Compound  Symmetry  Case  Method  Remark  Result  lab value
cubic LaH$_2$  -  under biaxial strain of +3% in the (001) plane  DFT (LDA)  -  theoretical band gap E$_g$ 0.0 eV  unstrained LaH2 (Fm-3m): band gap 0 eV (a metal, no gap)
PtAu$_2$Al$_6$  P$\bar{3}$m1  -  DFT-r2SCAN  -  minimum ħω_p over polarizations 6.80 eV; total solar absorptance of a smooth, flat surface 23 %; plasmonic quality factor −ε$_1$/ε$_2$ at 633 nm 3.76; R(633 nm) 87 %; visible light transmission (VLT) at 10 nm film thickness 69 %; reflectance difference between polarizations at 633 nm 2 points  -
ordered Hf$_{0.5}$Zr$_{0.5}$N  P4/mmm  -  PET-OMAD-S (machine-learned potential)  -  Hill shear modulus 145.6 GPa; Hill-averaged Young's modulus 366.9 GPa; Γ-point frequency of the computational cell's topmost phonon branch 524.6 cm⁻¹; E$_{mix}$ (ref. ZrN and HfN, both Fm$\bar{3}$m) -0.835 meV atom⁻¹; ν (Hill average) 0.260; isotropic aggregate V$_P$ 6.483 km s⁻¹  -
In3Ga4P7  R3m  -  DFT-PBE  -  hole effective mass m$_h$* harmonically averaged over directions 0.213 m_e  -
Cs$_2$O  -  nanosheet  DFT-PBE  -  theoretical band gap E$_g$ 0.6 eV  -
Ti4Tc2C5  P-3m1  -  DFT-r2SCAN  -  V/N 10 Å3/atom  -
2H-Ge  -  pressurized to 1.5 GPa  DFT-PBEsol  -  bulk modulus B 74 GPa  Ge (Fd-3m) at ambient pressure: bulk modulus 75.8 GPa
ScNi$_3$B  Pm$\bar{3}$m  -  DFT-r2SCAN  -  magnetization M 0.0 μ_B/atom  -
Pb$_2$GaCl$_7$  Cmc2$_1$  -  r2SCAN+rVV10  -  theoretical band gap E$_g$ 4.2 eV  -
NbWCN  Pmma  Mo replacing W, 25% Mo doping  DFT-PBE  -  electronic density of states near the Fermi level (within about 0.4 eV) 0.269 states/eV per atom  -
CeRuAl  P$\bar{6}$2m  -  DFT-r2SCAN  -  magnetization M 0.0 μ_B/atom  -
NaTi2(AsO4)3  R-3c  -  DFT-HSE06  -  theoretical band gap E$_g$ 4.3 eV  -
PaOF$_2$  P6$_3$/mmc  -  DFT-r2SCAN  the magnetic order is undecided  magnetization M 0.0 μ_B/atom  -
tetragonal NaTaO$_3$  P4/mbm  -  DFT-PBEsol  -  mean electronic dielectric constant ε$_∞$ 5.326  -
NiIrBe$_2$  Fm$\bar{3}$m  -  DFT-r2SCAN  -  square root of the Fermi-surface average of v_F² 8.98 10⁵ m/s  -
Mg$_2$HfCo$_4$B$_4$  I4/mmm  -  DFT-r2SCAN  -  V/N 11 Å3/atom  -
wurtzite CdSe  P63mc  at 3 GPa  PET-OMAD-S (machine-learned potential)  -  V/N 27 Å3/atom  CdSe (P63mc) at ambient pressure: volume 28.05 Å³/atom (diffraction)
α-MoB$_2$  -  -  DFT-r2SCAN  -  electronic density of states near the Fermi level (within about 0.2 eV) 0.474 states/eV per atom; average electron speed at the Fermi level 6.719 10⁵ m/s; Drude ħω_p (rms average over x, y and z) 8.371 eV; bare in-plane plasma frequency ω$_p$,ab 8.028 eV; intraband plasma frequency ω$_p$ (E ∥ c) 9.019 eV; mean ρ$_0$ × λ over crystal directions 5.201 10⁻¹⁶ Ω m²  -
VRu$_3$C  Pm$\bar{3}$m  -  DFT-r2SCAN  -  magnetization M 0.2 μ_B/atom  -
CdCl2-type CdBr$_2$  R$\bar{3}$m  nanosheet, 3-layer-thick film  r2SCAN+D3(BJ)  -  cleavage energy E$_{cl}$ 0.2 J/m2  -
Sm$_2$MoSiO$_8$  P$\bar{1}$  non-spin-polarized  DFT-r2SCAN  -  volumetric mass density 6.20 g/cc  -
NiPtAl$_2$  Fm$\bar{3}$m  -  DFT-PBE  -  modulus of elasticity in shear 46.4 GPa; tensile modulus 128 GPa  -
PrMgGa  P$\bar{6}$2m  (20$\bar{2}$1)-oriented surface  DFT-r2SCAN  -  E$_{surf}$ 1.1 J/m2  -
GeS  R3m  -  r2SCAN+rVV10  -  volumetric mass density 4.23 g/cc; decomposition energy (negative if stable) 97 meV atom⁻¹; E$_{coh}$ 3.77 eV per atom  GeS (Pnma): cohesive energy 715 kJ/mol (heats of formation); GeS (amorphous): density 3.31 g/cm³ (freshly precipitated powder)